InGa4AlSb6 (P3m1, #156); DFT-PBEsol; volume 29.7 Å³ per atom
perfluoropentacene (P21/c, #14), -1% biaxial strain in the (010) plane; r²SCAN+D3(BJ); volume 10.6 Å³ per atom [experiment: unstrained C22F14 (P21/c): volume 11.07 Å³/atom (173 K, diffraction)]
GaB6 (C2/m); DFT (r2SCAN); volume 8.9 Å³ per atom
HfPdAl2 (P4/mmm, #123); DFT (r2SCAN); volume 16.5 Å³ per atom
FeCo3Pd4Ni6 (Pm, #6); DFT-PBEsol; volume 11.9 Å³ per atom
CaScIrO6 (P-31c, #163); DFT (r2SCAN); volume 13.0 Å³ per atom
C11H13N5O4S (P-1, #2); r²SCAN+rVV10; volume 9.3 Å³ per atom
YBO3 (R-3c); hybrid DFT (HSE06); volume 11.9 Å³ per atom [experiment: YBO3 (Cmcm): volume 10.89 Å³/atom (diffraction)]
Rb4CuHg3F12 (I4/mmm, #139); r²SCAN+U; volume 17.6 Å³ per atom
NaNiHP2O7 (P-1, #2); r²SCAN+U; volume 10.6 Å³ per atom
SrCd3Ga2 (P6/mmm, #191); DFT-PBEsol; volume 23.0 Å³ per atom
Rb3BiPu3Se8 (C2/m, #12); r²SCAN+rVV10; volume 33.2 Å³ per atom
CdZn2S3 (Cmc21, #36); DFT (r2SCAN); volume 21.4 Å³ per atom
ordered Hf0.25Zr0.75Se3 (Cm, #8), -1.5% uniaxial strain along [010]; rVV10; volume 24.5 Å³ per atom
Li4Zn4As3P (Cm); vdW-DF2; volume 18.6 Å³ per atom
ordered Si0.25Ge0.75O2 (Cc, #9); DFT-PBEsol; volume 12.8 Å³ per atom
SrHf4Se8 (R-3m, #166); r²SCAN+rVV10; volume 27.2 Å³ per atom
PaNiAg4 (P4/nmm, #129); DFT (r2SCAN); volume 17.6 Å³ per atom
Sr8Au2Sn (C2/m, #12); DFT (r2SCAN); volume 39.0 Å³ per atom
C5H10N2O6 (P21, #4), at 6 GPa; HSE06+D3(BJ); volume 7.3 Å³ per atom [experiment: C5H10N2O6 (P21) at ambient pressure: volume 9.01 Å³/atom (80 K, diffraction)]
Zn2Ga (I4/mmm, #139); DFT (r2SCAN); volume 16.0 Å³ per atom
Ba2Pt2Ge (C2/c, #15); DFT (r2SCAN); volume 25.8 Å³ per atom
wurtzite-derived beta-copper gallium oxide; r²SCAN+U; volume 11.8 Å³ per atom [experiment: volume 11.90 Å³/atom (293 K, diffraction)]
BeZn3S2Se2 (Cmm2, #35); PET-OMat-S (machine-learned potential); volume 20.2 Å³ per atom